When Al2 Cl8 In1 Li1 (space group P-3m1) is calculated with r2SCAN+rVV10, the average volume per atom is 28.8 A^3/atom.

We ran r2SCAN meta-GGA on O6 Sn1 Sr2 W1 (space group P-3) and found that its average volume per atom is 14.2 A^3/atom.

When Ga1 Ti3 (space group Cmcm) is calculated with r2SCAN+rVV10, the average volume per atom is 16.0 A^3/atom. As measured, Ga1 Ti3 (P63/mmc) has a volume of 16.54 Å³/atom (diffraction).

We ran r2SCAN+rVV10 on CaIn3 (space group Pm-3m) and found that its average volume per atom is 25.1 A^3/atom.

We ran r2SCAN meta-GGA on Cr6 W7 (space group R-3m) and found that its average volume per atom is 13.9 A^3/atom.

We ran r2SCAN meta-GGA on As1 Cu24 S5 Se6 (space group P1) and found that its average volume per atom is 16.0 A^3/atom.

When Ge2 In6 O9 Pt1 (space group Fm-3m) is calculated with r2SCAN meta-GGA, the average volume per atom is 14.3 A^3/atom. In the lab, it shows a volume of 14.14 Å³/atom (293 K, diffraction).

When As2 In3 (space group P-3m1) is calculated with r2SCAN+rVV10, the average volume per atom is 27.1 A^3/atom.

When a randomly substituted solid solution of MgMo0.5Cr0.5O4 (space group C2/m) is calculated with r2SCAN meta-GGA, the average volume per atom is 12.9 A^3/atom.

We ran N12 on NbAs2 (space group C2/m) (-3% biaxial strain in the (100) plane) and found that its average volume per atom is 16.4 A^3/atom. Experimentally, unstrained NbAs2 (C2/m) has a volume of 18.01 Å³/atom (295 K, diffraction).

When MnP-type PdSi is calculated with MACE-MPA-0 (machine-learned potential), the average volume per atom is 14.7 A^3/atom. Experiment gives it a volume of 14.51 Å³/atom (diffraction).

We ran GFN1-xTB (tight binding) on ordered Sn0.5625Si0.4375 (space group P3m1) (at 2 GPa) and found that its average volume per atom is 27.1 A^3/atom.